| compound | symmetry | lab value | method | remark | result |
|---|---|---|---|---|---|
| Ba2OSe | No. 62 | - | r2SCAN+rVV10 | - | formation energy relative to the convex hull 143 meV/atom; E_coh 4.97 eV atom⁻¹; ρ_calc 4.83 g/cm3 |
| C20H14Cl6Hg3N4 | No. 2 | - | r2SCAN+rVV10 | - | formation energy relative to the convex hull 275 meV/atom; E_coh 4.72 eV atom⁻¹; ρ_calc 3.00 g/cm3; formation enthalpy with spin-orbit coupling -0.119 eV atom⁻¹ |
| MgMn(CO3)2 | No. 148 | - | r2SCAN+U | - | formation energy relative to the convex hull 0.0 meV/atom; ρ_calc 3.38 g/cm3 |
| LiEuO2 (lithium europium oxide) | No. 62 | - | r2SCAN meta-GGA | - | formation energy relative to the convex hull 15 meV/atom; E_coh 5.05 eV atom⁻¹; ρ_calc 6.04 g/cm3 |
| BaTeSe2 | No. 10 | - | r2SCAN+rVV10 | - | formation energy relative to the convex hull 95 meV/atom; E_coh 3.68 eV atom⁻¹; ρ_calc 5.81 g/cm3; formation enthalpy with spin-orbit coupling -1.148 eV atom⁻¹ |
| RbGd3F10 (rubidium gadolinium fluoride) | No. 186 | - | r2SCAN meta-GGA | - | formation energy relative to the convex hull 0.0 meV/atom; E_coh 5.77 eV atom⁻¹; ρ_calc 6.06 g/cm3 |
| half-Heusler LiAlSn | F-43m | - | r2SCAN meta-GGA | - | formation energy relative to the convex hull 32 meV/atom; E_coh 3.01 eV atom⁻¹; ρ_calc 3.86 g/cm3; formation enthalpy with spin-orbit coupling -0.199 eV atom⁻¹ |
| calcium oxyapatite (Ca10O(PO4)6) | - | - | r2SCAN meta-GGA | - | formation energy relative to the convex hull 3 meV/atom; E_coh 5.87 eV atom⁻¹; ρ_calc 3.09 g/cm3 |
| VO(H2PO2)2·H2O | C2/c | - | r2SCAN+U+rVV10 | - | formation energy relative to the convex hull 106 meV/atom; ρ_calc 2.40 g/cm3 |
| Ba2SrUO6 (barium strontium uranium oxide) | No. 14 | Ba2SrUO6 (perovskite type): formation enthalpy -3257.3 kJ/mol (298.15 K, solution calorimetry) | r2SCAN meta-GGA | - | formation energy relative to the convex hull 0.0 meV/atom; E_coh 6.18 eV atom⁻¹; ρ_calc 6.63 g/cm3; formation enthalpy with spin-orbit coupling -3.373 eV atom⁻¹ |
| Fr4As2O5 | No. 8 | - | r2SCAN+rVV10 | - | formation energy relative to the convex hull 50 meV/atom; ρ_calc 6.54 g/cm3; formation enthalpy with spin-orbit coupling -1.675 eV atom⁻¹ |
| AgCuF4 (silver copper fluoride) | No. 15 | - | r2SCAN+U | - | formation energy relative to the convex hull 66 meV/atom; ρ_calc 5.63 g/cm3 |
| Fr2RbYbF6 (francium rubidium ytterbium fluoride) | No. 225 | - | r2SCAN meta-GGA | - | formation energy relative to the convex hull 0.0 meV/atom; ρ_calc 6.06 g/cm3; formation enthalpy with spin-orbit coupling -3.440 eV atom⁻¹ |
| Na2ScInO4 | P2/m | - | r2SCAN meta-GGA | - | formation energy relative to the convex hull 22 meV/atom; E_coh 4.97 eV atom⁻¹; ρ_calc 4.66 g/cm3 |
| FrRbAt2O6 | Pm | - | r2SCAN meta-GGA | - | formation energy relative to the convex hull 10 meV/atom; ρ_calc 7.16 g/cm3; formation enthalpy with spin-orbit coupling -0.840 eV atom⁻¹ |
| RaLaCoIrO6 | P1 | - | r2SCAN+U | - | formation energy relative to the convex hull 59 meV/atom; ρ_calc 9.01 g/cm3; formation enthalpy with spin-orbit coupling -2.184 eV atom⁻¹ |
| CuMgAuO4 (copper magnesium gold oxide) | No. 74 | - | r2SCAN meta-GGA | - | formation energy relative to the convex hull 93 meV/atom; E_coh 3.96 eV atom⁻¹; ρ_calc 6.21 g/cm3; formation enthalpy with spin-orbit coupling -1.057 eV atom⁻¹ |
| Rb2CuCoCl6 (rubidium copper cobalt chloride) | No. 12 | - | r2SCAN+U | - | formation energy relative to the convex hull 19 meV/atom; ρ_calc 3.45 g/cm3 |
| Li2GeAs2 | No. 14 | - | r2SCAN meta-GGA | - | formation energy relative to the convex hull 41 meV/atom; E_coh 2.99 eV atom⁻¹; ρ_calc 3.78 g/cm3 |
| C8H18N10S2 | No. 2 | - | r2SCAN+rVV10 | - | formation energy relative to the convex hull 305 meV/atom; E_coh 4.11 eV atom⁻¹; ρ_calc 1.55 g/cm3 |
| NaMgTeI | No. 156 | - | r2SCAN+rVV10 | - | formation energy relative to the convex hull 52 meV/atom; E_coh 2.92 eV atom⁻¹; ρ_calc 3.78 g/cm3; formation enthalpy with spin-orbit coupling -1.186 eV atom⁻¹ |
| Cs2GeSe3 | No. 12 | Cs2GeSe3 (monoclinic): density 4.248 g/cm³ (calculated from X-ray cell) | r2SCAN+rVV10 | - | formation energy relative to the convex hull 0.0 meV/atom; E_coh 3.36 eV atom⁻¹; ρ_calc 4.31 g/cm3 |
| Sr2InPuO6 (strontium indium plutonium oxide) | No. 14 | - | r2SCAN+U | - | formation energy relative to the convex hull 2 meV/atom; ρ_calc 7.19 g/cm3 |
| Ba3SrU2O9 (barium strontium uranium oxide) | No. 5 | - | r2SCAN+U | One compound that might be among its lowest competing phases, Ba17U11O42 (from the Materials Project, space group P-1, with 70 atoms in its primitive cell), went uncalculated, so the energy above the hull may be too low | formation energy relative to the convex hull 0.0 meV/atom |
| Fr2HgSe2 (francium mercury selenide) | No. 55 | - | r2SCAN+rVV10 | - | formation energy relative to the convex hull 0.0 meV/atom; ρ_calc 6.38 g/cm3; formation enthalpy with spin-orbit coupling -1.004 eV atom⁻¹ |
| PdAsS | No. 60 | - | r2SCAN+rVV10 | - | formation energy relative to the convex hull 50 meV/atom; E_coh 3.90 eV atom⁻¹; ρ_calc 6.00 g/cm3 |
| Na2AgF4 (sodium silver fluoride) | No. 14 | - | r2SCAN meta-GGA | - | formation energy relative to the convex hull 0.0 meV/atom; E_coh 3.49 eV atom⁻¹; ρ_calc 4.03 g/cm3 |
| C24H8O6 | No. 14 | - | r2SCAN+rVV10 | - | formation energy relative to the convex hull 198 meV/atom; E_coh 6.06 eV atom⁻¹; ρ_calc 1.78 g/cm3 |
| AsO2 | Pc | - | r2SCAN+rVV10 | - | formation energy relative to the convex hull 50 meV/atom; E_coh 4.15 eV atom⁻¹; ρ_calc 4.27 g/cm3 |
| CaPb2SnSe4 (calcium lead tin selenide) | No. 10 | - | r2SCAN+rVV10 | - | formation energy relative to the convex hull 26 meV/atom; E_coh 3.85 eV atom⁻¹; ρ_calc 6.65 g/cm3; formation enthalpy with spin-orbit coupling -0.955 eV atom⁻¹ |
| CdAl2Cl8 (cadmium aluminum chloride) | No. 7 | - | r2SCAN+rVV10 | - | formation energy relative to the convex hull 20 meV/atom; E_coh 3.48 eV atom⁻¹; ρ_calc 2.59 g/cm3 |
| C9H6O3W | P21/m | - | r2SCAN+rVV10 | - | formation energy relative to the convex hull 350 meV/atom; E_coh 5.53 eV atom⁻¹; ρ_calc 2.74 g/cm3; formation enthalpy with spin-orbit coupling -0.239 eV atom⁻¹ |